Calculated properties

Crystal  Symmetry  System  Method  Average volume per atom [Å^3/atom]  experimental value
CuSn2Sb3 (copper tin antimonide)  Cm, No. 8  ε_biax = -0.5% in the (001) plane  DFT (PBEsol)  31  -
TiCl4 (titanium chloride)  P2_1/c, No. 14  -  r2SCAN0  32  volume = 29.62 Å³/atom (150 K, diffraction)
intermetallic Pd4Ag5  I4/mmm, No. 139  -  DFT (PBEsol)  16  -
intermetallic Zr2TiCu2In3  Amm2, No. 38  -  PET-OMat-S (machine-learned potential)  19  -